Computed values

We ran r2SCAN+U+rVV10 on MnSiF6·6H2O (P-3) and found that its H–O nearest-neighbor distance is 0.97 Å, its Si–F nearest-neighbor distance is 1.69 Å and its Mn–O nearest-neighbor distance is 2.16 Å.
We ran r2SCAN meta-GGA on In3BiNa4S8 (R-3m) and found that its vibrational free energy at 50 K is 31 meV/atom, its vibrational free energy at 100 K is 27 meV/atom, its vibrational free energy at 200 K is 9 meV/atom, its vibrational free energy at 298 K is -21 meV/atom, its vibrational free energy at 600 K is -154 meV/atom and its vibrational free energy at 1000 K is -391 meV/atom.
We ran r2SCAN meta-GGA on Ni6Ca3Si2 (Im-3m) and found that its mean Bader charge on calcium atoms is 1.26 e, its mean Bader charge on nickel atoms is -0.52 e and its mean Bader charge on silicon atoms is -0.25 e.
We ran r2SCAN+rVV10 on amorphous In2O3-Ga2O3-HfO2 (molar ratio 49.5:33.9:16.5) (remark: a learned potential made the glass) and found that its Cahill–Pohl κ_min at room temperature is 0.93 W m⁻¹ K⁻¹, its Cahill-Pohl minimum thermal conductivity at high temperature is 1.0 W m⁻¹ K⁻¹, its compressional wave velocity is 4.97 km s⁻¹ and its transverse sound velocity is 2.57 km s⁻¹.
When LaTaO4(100) covered by LaOF(100) is calculated with r2SCAN+rVV10, the interfacial work of separation is 2.06 J/m^2, the minimum interfacial distance is 2.35 Å and the interfacial dipole energy is -1.15 eV.
When MgAgIn (P-6m2) is calculated with r2SCAN meta-GGA, the reflectance at 450 nm is 81 %, the reflectance at 550 nm is 77 %, the reflectance at 633 nm is 77 % and the reflectance at 650 nm is 76 %.
We ran r2SCAN+rVV10 shifted to the HSE06 gap on SrY2Se4 (Pnma) and found that its long-wavelength refractive index is 2.48, its high-frequency dielectric constant is 6.15, its index of refraction at 589 nm is 2.66, its birefringence in the long-wavelength limit is 0.047, its birefringence at 589 nm is 0.063 and its optical absorption edge at 1 μm⁻¹ (direct transitions only) is 2.93 eV.
We ran r2SCAN+rVV10 on PSe2 (C2/m) and found that its energy above hull (E_hull) is 117 meV/atom, its cohesive energy is 2.93 eV per atom and its calculated density is 4.43 g/cm³.
We ran r2SCAN+rVV10 with HSE06 band edges on YSe(100) on Bi2S3(100) (remark: this method failed a lab check: a barrier's change between two metals on one substrate) and found that its n-type Schottky barrier height is -0.381 eV and its p-type Schottky barrier height is 2.01 eV.
We ran r2SCAN+rVV10 on amorphous Al2O3-doped SiO2 (5.3 mol% Al2O3) (remark: a learned potential made the glass) and found that its optical relative permittivity ε_opt is 2.18 and its total static dielectric constant is 4.00.
We ran r2SCAN+rVV10 on B1 CeAs and found that its d ln μ/d ln V of the magnetic moment μ is 0.92 and its incompressibility K is 63.3 GPa.
We ran LDA+SOC on CsFr2H3 (I4/mmm) and found that its wavenumber of the lowest-lying optical phonon at the Brillouin zone centre (negative if imaginary) is 20.15 cm-1.
When VTi2ScO6 (P1) is calculated with r2SCAN+U, the highest phonon frequency ω_max is 691 cm-1, the frequency of the highest longitudinal optical (LO) mode at the Γ point is 691 cm-1, the average phonon frequency is 370 cm-1, the Debye temperature from the mean phonon frequency is 710 K, the largest phonon band gap is 13 cm-1 and the phonon zero-point energy EZP is 68.8 meV/atom.
We ran r2SCAN+rVV10 on BP(111)B covered by hexagonal La(0001) (remark: this method failed a lab check: work of separation) and found that its interfacial work of separation is 3.24 J/m^2.
We ran r2SCAN meta-GGA on β-Fe2Ge (remark: doubtful) and found that its wavenumber of the lowest-lying optical phonon at the Brillouin zone centre (negative if imaginary) is -344.6 cm-1.
When Te vacancy in Ga2TeS2 (I41md) is calculated with r2SCAN+rVV10 with HSE06 band edges (remark: further charges may be stable), the ε(+2/0) − Ev is 0.26 eV, the Ec − ε(+2/0) is 2.76 eV, the ε(0/-1) − Ev is 1.71 eV, the Ec − ε(0/-1) is 1.31 eV, the ε(-1/-2) − Ev is 2.11 eV and the Ec − ε(-1/-2) is 0.90 eV.
We ran r2SCAN meta-GGA on the CuSc3S(001) surface (Cmcm) (a half-occupied layer of Sc termination above S and, on the other side, a half-occupied layer of Sc termination above ScCu) and found that its averaged surface energy E_surf is 1.41 J/m^2 and its mean surface stress (fxx + fyy)/2 (tension positive) is 0.6 N/m.
We ran r2SCAN+rVV10 with HSE06 band edges on Cu3Au(100) on HfO2(010) (Pbca) (remark: this method failed a lab check: a barrier's change between two metals on one substrate) and found that its n-type Schottky barrier height is 1.42 eV and its p-type Schottky barrier height is 4.59 eV.
We ran r2SCAN meta-GGA on Tl5FrF6 (C2/m) and found that its conduction-band density-of-states effective mass is 0.78 m₀, its effective density of states for electrons at room temperature is 1.7e+19 per cm³, its energy separation between the two lowest conduction bands is 0.43 eV, its hole mass is 1.7 m₀, its hole density-of-states effective mass is 4.1 m₀ and its Nv at room temperature is 2e+20 per cm³.
When BaSeS2 (P-421m) is calculated with r2SCAN+rVV10 and r2SCAN (remark: signs depend on the cell's orientation), the piezoelectric matrix element e14 (stress-charge form) is -0.13 C/m² and the piezoelectric matrix element e36 (stress-charge form) is -0.30 C/m².
We ran r2SCAN+rVV10 on P4/mmm Sr2Nb5O9(001) on Fddd TiGe2(111) and found that its interfacial work of separation is 1.22 J/m^2, its minimum interfacial distance is 2.74 Å and its contact potential is -2.37 eV.
We ran r2SCAN meta-GGA on Zr6HfSc2 (C2/m) and found that its elastic modulus c46 is 5.2 GPa.
We ran r2SCAN+rVV10 with HSE06 band edges on Se on Cd's site in HgCd3Se4 (P-43m) (in the growth that favours it most) and found that its formation energy (EF = Eg/2) is 1.50 eV.
When the TiLuSi(101) surface (P4/nmm) (Ti termination above 2 Si) is calculated with r2SCAN meta-GGA, the WF is 3.6 eV.
When RuIr3 (Imm2) is calculated with PBEsol+DMFT, the maximum long-time d-shell magnetic moment in the paramagnetic phase is 0.135 μ_B, the instantaneous d-shell moment (maximum over sites) is 1.578 μ_B and the quasi-particle mass in units of the bare band mass is 1.059.
When Sr3In2Ge4 (C2/m) is calculated with r2SCAN meta-GGA, the resistivity × MFP, worst axis is 354 ×10⁻¹⁶ Ω m².
We ran r2SCAN meta-GGA on SnCoMn2Ti4 (R-3m) and found that its calculated density is 6.43 g/cm³, its cohesive energy is 4.36 eV per atom and its total density of states (TDOS) at EF is 0.90 per eV per atom.
When PdPtB (Pmn21) is calculated with r2SCAN meta-GGA, the mean atomic volume is 13 Å³ per atom.
We ran HSE06 hybrid DFT on Ba3Ga3TaSi2O14 (P321) and found that its mean atomic volume is 14 Å³ per atom. When it is measured, the volume is 14.17 Å³/atom (298 K, diffraction).
When InTmBa2Se5 (Cmc21) is calculated with r2SCAN+rVV10, the avg. Bader vol. (Ba) is 26.8 Å^3, the avg. Bader vol. (Tm) is 15.6 Å^3, the avg. Bader vol. (In) is 19.9 Å^3 and the avg. Bader vol. (Se) is 35.0 Å^3.
We ran HSE06 hybrid DFT on Mn_Si in amorphous N40O20Si40 (site-averaged) (remark: this method missed its lab check in oxides; a learned potential made the glass) and found that its vertical transition level (+1 → 0) relative to the valence band maximum is 1.45 eV, its vertical CTL (+1 → 0) depth from the CBM is 3.34 eV, its vertical transition level (0 → -1) relative to the valence band maximum is 2.50 eV, its vertical CTL (0 → -1) depth from the CBM is 2.18 eV, its vertical transition level (-1 → 0) relative to the valence band maximum is 0.82 eV and its vertical CTL (-1 → 0) depth from the CBM is 3.96 eV.
We ran r2SCAN+rVV10 on MgAl2O4(100) covered by TiAlN2(001) [rock salt (100)] and found that its minimum interfacial distance is 1.86 Å.